Calculated properties

formula	space group	case	experiment	functional	remark	result
intermetallic La5Fe2Bi	Fmmm, No. 69	-	-	DFT (r2SCAN)	-	formation enthalpy -0.21 eV atom⁻¹
K3Tl2AgI6	C2/m	-	-	r2SCAN+rVV10	-	convex hull distance ΔE_hull 51 meV per atom; E_coh per atom 2.70 eV atom⁻¹; calculated density 4.84 g/cm^3; formation energy with SOC -1.053 eV atom⁻¹
lanthanum lutetium lead germanide La4LuPb3Ge	C2/m, No. 12	-	-	DFT (r2SCAN)	the magnetic order is undecided	net magnetic moment μ 0.04 μB per atom
crystalline Rh3Ni on amorphous Al2O3 with 7 O/nm² between them	-	-	-	r2SCAN with HSE06 band edges	a learned potential made the glass; doubtful	Schottky barrier Φp 2.059 eV
intermetallic Ti4TaCo3	P4/mmm, No. 123	under uniaxial strain of +0.8% in the [110] direction	-	PET-OMat-S (machine-learned potential)	-	energy relative to the unstrained structure 0.350 meV per atom; axial stress under uniaxial loading (tensile positive) 0.990 GPa
ordered In0.5Ga1.5O3	P-1	Dy replacing In	-	r2SCAN with HSE06 band edges	-	PL band width W(300 K) for electron capture by the +1 state 0.67 eV
MnO(SO4)	C2/c	(11-1) surface, ending in O over O and O, from the bulk band edges	-	hybrid DFT (HSE06)	-	E_vac − E_VBM 9.53 eV
Sr2Cu3Ge5	Ibam	-	-	DFT (r2SCAN)	-	ε′(633 nm) -0.53; Im(ε) at 633 nm 16
intermetallic BaAu10Bi	Pmmm, No. 47	-	-	DFT (r2SCAN)	-	ħω_p (intraband, unscreened) 3.95 eV; smallest principal value of unscreened ħω_p 3.50 eV; −ε1/ε2 at 633 nm 0.42; solar absorptivity of the opaque material 38 %; luminous transmittance of a 10 nm thick film 30 %; spectral width of the hyperbolic regime 0.00 eV
GdCs3Sb2O6	P-3m1, No. 164	-	-	DFT (r2SCAN)	-	average Bader volume of Cs 34.1 Å3; average Bader volume of Gd 14.9 Å3; average Bader volume of Sb 28.1 Å3; average Bader volume of O 16.3 Å3
calcium manganese iron silicide CaMnFeSi2	I-4m2, No. 119	-	-	DFT (r2SCAN)	-	formation enthalpy -0.39 eV atom⁻¹
Li2In2SiS6	Cc	on the r2SCAN structure	band gap = 3.61 eV (powder)	mBJ	-	computed Eg 3.28 eV
InBi	P4/nmm	at 300 K	thermal conductivity = 0.011 W/(cm K), or 1.1 W/(m K)	r2SCAN+rVV10	metallic, and in good metals electrons carry most of the heat; the lattice part leaves out scattering by electrons, so may be too high	electronic thermal conductivity at room temperature from the Wiedemann–Franz law (r2SCAN) 15 W/(m·K); lattice thermal conductivity 1.5 W/(m·K); isotopically pure lattice thermal conductivity 1.5 W/(m·K); lattice thermal conductivity at a grain size of 100 nm 1.2 W/(m·K); lattice thermal diffusivity 1.1 mm²/s; isochoric volumetric heat capacity 1.34 MJ/(m³ K); heat-capacity-weighted anharmonic phonon linewidth as a percentage of frequency 3.2
tetragonal Nb4N3	-	N_Nb + Nb_N antisite pair, charge: 0	-	DFT (r2SCAN)	ends as another defect, in which an exchanged atom lies far from the site that it was given	site-exchange energy for two neighboring atoms 9.25 eV
BaSc2Se4O12	P-1, No. 2	positive charge carriers (holes)	-	r2SCAN with spin–orbit coupling	-	Seebeck coefficient (1e+18 cm⁻³ doping, 900 K) 754 μV/K; Seebeck coefficient (1e+19 cm⁻³ doping, 900 K) 556 μV/K; Seebeck coefficient (1e+20 cm⁻³ doping, 900 K) 358 μV/K; Seebeck coefficient (1e+21 cm⁻³ doping, 900 K) 161 μV/K
rutile MgF2	P42/mnm, No. 136	-	highest zone-centre phonon = 515 cm⁻¹ (polarized Raman scattering at room temperature)	rev-vdW-DF2	without LO-TO splitting	highest Γ-point phonon frequency 500 1/cm
InBSb2	P-4m2, No. 115	under uniaxial strain of +2% in the [100] direction	-	hybrid DFT (HSE06)	-	energy relative to the unstrained structure 2.975 meV per atom; axial stress under uniaxial loading (tensile positive) 1.828 GPa
Cu2SiSe3	Cmc21, No. 36	-	-	DFT (r2SCAN)	signs depend on the cell's orientation	r33 -2.91 pm/V; r51 2.07 pm/V; r13 1.65 pm/V; r42 1.59 pm/V; r23 1.07 pm/V
C23H19N3S2	C2	-	volume = 10.17 Å³/atom (173 K, diffraction)	r2SCAN+rVV10	-	average volume per atom 9.8 Å3/atom
CaSb2O4	C2/m, No. 12	-	-	r2SCAN and r2SCAN+rVV10	-	highest longitudinal-optic (LO) polar mode frequency 762 1/cm
barium samarium nickel oxide BaSm2NiO5	Immm, No. 71	-	-	r2SCAN+U	-	modulus of rigidity (G) 69 GPa; tensile modulus 177 GPa
InGa2PAs2	P3m1, No. 156	-	-	DFT-LDA	doubtful: the gap is so narrow that the bands may be crossed or inverted	computed smallest direct gap 0.043 eV
V3C2N	Immm, No. 71	-	-	DFT (r2SCAN)	-	d_max from C to its first coordination shell 2.065 Å
intermetallic Y8PtIn2	C2/m, No. 12	-	-	DFT (r2SCAN)	-	B0 54 GPa
zirconium sulfide ZrS2	R-3m, No. 166	Co_Zr, defect formation energy minimized over growth conditions	-	r2SCAN+rVV10 with HSE06 band edges	-	midgap formation energy 1.90 eV
silver titanium oxide Ag2Ti4O9	C2/m, No. 12	positive charge carriers (holes)	-	r2SCAN with spin–orbit coupling	-	Seebeck coefficient (1e+18 cm⁻³ doping, 900 K) 760 μV/K; Seebeck coefficient (1e+19 cm⁻³ doping, 900 K) 562 μV/K; Seebeck coefficient (1e+20 cm⁻³ doping, 900 K) 362 μV/K; Seebeck coefficient (1e+21 cm⁻³ doping, 900 K) 157 μV/K
OsNaH2Br8	C2/m, No. 12	-	-	r2SCAN+rVV10 shifted to the HSE06 gap	-	index of refraction for 589 nm light polarized perpendicular to the bc-plane 2.52; refractive index at 589 nm for light polarized along b 2.62; refractive index at 589 nm for light polarized along c 2.63
barium beryllium sulfide BaBeS2	Ama2, No. 40	-	-	DFT (r2SCAN)	-	nearest-neighbour bond length d(Be–S) 2.12 Å; nearest-neighbour bond length d(Ba–S) 3.10 Å
AgBi2Se3Cl	P21/m	Ag on Bi's site, site 2e at 0.19 0.25 0.93, in the growth that favours it most	-	r2SCAN+rVV10 with HSE06 band edges	further charges may be stable	midgap formation energy 0.60 eV
Gd1.25La0.75Sn2O7	Fd-3m, No. 227	random mixed crystal	-	DFT (r2SCAN)	-	site-averaged size of the atomic-sphere spin moment on gadolinium 6.85 Bohr magnetons
ZnSiF6	R-3	-	-	DFT (r2SCAN)	-	elastic constant C11 77.9 GPa; elastic constant C12 -9.7 GPa; elastic constant C13 34.4 GPa; elastic constant C33 122 GPa; elastic constant C44 56.8 GPa; elastic constant C14 -23.2 GPa
intermetallic BaAu2Sn2	P21/m, No. 11	-	-	DFT (r2SCAN)	-	frequency of the lowest Γ-point optical mode (negative values denote imaginary frequencies) 25.08 1/cm